DFT results

compound & symmetry & system & method & remark & result & measured \\
\hline
ZnRu(NH3)4(NO)(OH)Cl4 & Cmc21 & - & r2SCAN+rVV10 & - & EFG V$_{zz}$ (Zn) -2.39 ×10²¹ V/m²; asymmetry parameter of the electric field gradient at Zn 0.23; Zn NQCC (absolute value) 7.05 MHz; highest zero-field quadrupole resonance frequency of the Zn nuclei 2.09 MHz; EFG V$_{zz}$ (Ru) 6.75 ×10²¹ V/m²; asymmetry parameter of the electric field gradient at Ru 0.06 & - \\
Tl2YBiS4 & P2/m & - & r2SCAN+rVV10 & - & average electron effective mass 0.26 mₑ & - \\
La3Mg & P4/mmm & - & r2SCAN meta-GGA & - & asymmetry parameter of the electric field gradient at Mg 0.00 & - \\
Cu$_2$ZnSnSe$_2$S$_2$ & Fmm2 & T = 300 K & r2SCAN meta-GGA & - & 50% thermal conductivity accumulation frequency 33 1/cm; 90% thermal conductivity accumulation frequency 73 1/cm & - \\
MgCrF6 & R-3 & (10-11) surface, ending in half a plane of Mg over F & r2SCAN+U & - & surface energy σ 0.6 J m-2 & - \\
melt-quenched amorphous Ge–Sb–Te–Se (24 at.% Ge, 28 at.% Sb, 23 at.% Te and 25 at.% Se) & - & - & r2SCAN+rVV10 & a learned potential made the glass & average Ge Born effective charge Z* 2.17 e; average Sb Born effective charge Z* 1.95 e; average Se Born effective charge Z* -2.36 e; average Te Born effective charge Z* -2.06 e & - \\
Li2O & Fm-3m & electrons & HSE06 + spin-orbit coupling & - & Seebeck coefficient at room temperature and a carrier concentration of 1e+18 cm⁻³ -504 μV/K; Seebeck coefficient at room temperature and a carrier concentration of 1e+19 cm⁻³ -308 μV/K; Seebeck coefficient at room temperature and a carrier concentration of 1e+20 cm⁻³ -131 μV/K; Seebeck coefficient at room temperature and a carrier concentration of 1e+21 cm⁻³ -33 μV/K & - \\
AgAuP$_3$ & C2/m & - & r2SCAN meta-GGA & - & ion-clamped dielectric constant 13.6; ionic part of the relative permittivity 2.72; optical index n 3.69; birefringence 0.444; below-bandgap Fresnel reflectance 0.329; α$_e$ 18.8 Å³ per formula unit & - \\
SrSi$_2$ (strontium disilicide) & P6$_3$/mmc & - & DFT-LDA & - & average volume per atom 22 Å³/atom & SrSi2 (P4332): volume = 23.04 Å³/atom (diffraction) \\
TiVO4 & C2/m & - & r2SCAN+U & - & compression modulus 177 GPa & - \\
V$_2$OF$_5$ & C2 & biaxially strained by -3.6% in the (001) plane & BEEF-vdW & - & density of states within about 0.2 eV of the Fermi energy 0.614 states/eV per atom; spin polarization near the Fermi level 100 %; largest on-site spin moment 1.508 Bohr magnetons & - \\
Mn$_6$Co$_5$Ge & Cmmm & - & r2SCAN meta-GGA & - & elastic tensor component C$_{11}$ 268 GPa; elastic tensor component C$_{12}$ 3.6 GPa; elastic tensor component C$_{13}$ 52.8 GPa; elastic tensor component C$_{22}$ 281 GPa; elastic tensor component C$_{23}$ 64.2 GPa; elastic tensor component C$_{33}$ 160 GPa & - \\
Ti$_2$PdCu$_2$Zn$_2$ & R$\bar{3}$m & - & r2SCAN meta-GGA & - & EFG V$_{zz}$ (Zn) 2.21 ×10²¹ V/m²; asymmetry parameter of the electric field gradient at Zn 0.06; Zn NQCC (absolute value) 6.51 MHz; highest zero-field quadrupole resonance frequency of the Zn nuclei 1.95 MHz & - \\
Bi$_2$O$_2$(SO$_4$) & C2/c & (110) facet, Bi termination above Bi and 5 O & r2SCAN meta-GGA & - & change in distance of the outermost Bi atoms from the slab midplane on relaxation -0.26 Å & - \\
Cu2CdGeTe4 & I-42m & (101) surface, ending in half a plane of Cd over Te, from the bulk band edges & HSE06 hybrid DFT & - & surface EA 4.4 eV & - \\
ordered Hf$_{0.5}$Ti$_{2.5}$In$_2$ & P4/mmm & - & r2SCAN meta-GGA & - & EFG V$_{zz}$ (Hf) -19.6 ×10²¹ V/m²; asymmetry parameter of the electric field gradient at Hf 0.00; Hf NQCC (absolute value) 1598 MHz; highest zero-field quadrupole resonance frequency of the Hf nuclei 342 MHz & - \\
RbLiHfS$_3$ & Cmcm & - & r2SCAN meta-GGA & - & average on-site force constant of Rb 30 N/m; average on-site force constant of Li 81 N/m; average on-site force constant of Hf 160 N/m; average on-site force constant of S 116 N/m & - \\
In$_2$Al$_6$As$_7$Sb & P3m1 & - & HSE06 hybrid DFT & doubtful: it includes the strain energy of another functional's geometry & formation energy from the elements -0.5 eV/atom & - \\
NaPb$_2$BiBr$_8$ & P2/m & - & r2SCAN+rVV10 & - & m$_e$* at 18° from [10$\bar{1}$] 0.63 mₑ; m$_e$* at 21° from [101] 0.92 mₑ; electron effective mass along the b axis 6.1 mₑ & - \\
SiC (carborundum) & - & Cl diffusing interstitially, 4H, q=-1 & RPA+ on HSE06's orbitals & this method missed its lab check & migration energy barrier E$_m$ within the (0 0 1) plane 1.21 eV & - \\
CrSbF$_6$ & R$\bar{3}$ & - & PBEsol+U & - & average volume per atom 13 Å³/atom & - \\
CaMgAg4 & C2/m & - & r2SCAN meta-GGA & - & interband contribution to ε$_2$ at 0.5 eV 60; interband contribution to ε$_2$ at 0.75 eV 49; interband contribution to ε$_2$ at 1 eV 41; interband contribution to ε$_2$ at 1.25 eV 25; interband contribution to ε$_2$ at 1.5 eV 14; interband contribution to ε$_2$ at 2 eV 7.6 & - \\
B$_5$NAs$_2$Sb$_2$ & R3m & - & MS1 & - & formation energy from the elements 0.4 eV/atom & - \\
C$_{12}$H$_{22}$O$_4$ & P$\bar{1}$ & - & r2SCAN+rVV10 & - & electron mass 3° off the ab-plane normal 1.5 mₑ; electron effective mass at 7° from the a axis 2.9 mₑ; electron effective mass at 16° from the normal to the ac plane 5.0 mₑ & - \\
ReBr$_3$ (trirhenium nonabromide) & R$\bar{3}$m & - & r2SCAN+rVV10 & - & highest lattice vibrational frequency 279 1/cm; maximum ω$_{LO}$(Γ) 279 1/cm; average phonon frequency 145 1/cm; first-moment Debye temperature 279 K; width of the largest phonon bandgap 22 1/cm; zero-point energy correction 27.0 meV/atom & - \\
ZnInAlTe$_4$ & I$\bar{4}$ & - & r2SCAN meta-GGA & - & band gap E$_g$ neglecting spin-orbit coupling (r2SCAN) 1.48 eV & - \\
Ca$_4$PtAg$_3$ & Pm & - & r2SCAN meta-GGA & - & average Bader volume per Ca atom 15.5 Å³; average Bader volume per Pt atom 38.2 Å³; average Bader volume per Ag atom 34.7 Å³ & - \\
Dy3Se4 & I-43d & - & r2SCAN+rVV10 & - & ρ$_{calc}$ 8.36 g/cc; ΔE vs. competing phases 94 meV/atom; density of states at the Fermi level 0.64 per eV per atom & - \\
CrRuZn & I4mm & - & r2SCAN meta-GGA & - & elastic tensor component C$_{11}$ 236 GPa; elastic tensor component C$_{12}$ 157 GPa; elastic tensor component C$_{13}$ 137 GPa; elastic tensor component C$_{33}$ 210 GPa; elastic tensor component C$_{44}$ 137 GPa; elastic tensor component C$_{66}$ 150 GPa & - \\
YMg$_{16}$Al$_{12}$ & I$\bar{4}$3m & - & r2SCAN meta-GGA & - & Re ε$_r$ at 633 nm wavelength -34; imaginary part of the dielectric constant at a wavelength of 633 nm 29 & - \\
Mg$_2$AuGaS$_4$ & I$\bar{4}$2m & - & r2SCAN meta-GGA & - & hole conductivity effective mass (directional harmonic mean) 1.871 mₑ & - \\
HfZrO4 & Pc & Y on Hf's site next to Y on Zr's site, an ordered alloy & r2SCAN meta-GGA & - & binding energy of the complex ($\mathrm{Y_{Hf}}^{0}$ + $\mathrm{Y_{Zr}}^{0}$ -> ($\mathrm{Y_{Hf}}$-$\mathrm{Y_{Zr}}$)$^{0}$, energy released on pairing) -0.07 eV; binding energy of the complex ($\mathrm{Y_{Hf}}^{-1}$ + $\mathrm{Y_{Zr}}^{-1}$ -> ($\mathrm{Y_{Hf}}$-$\mathrm{Y_{Zr}}$)$^{-2}$, energy released on pairing) -0.12 eV & - \\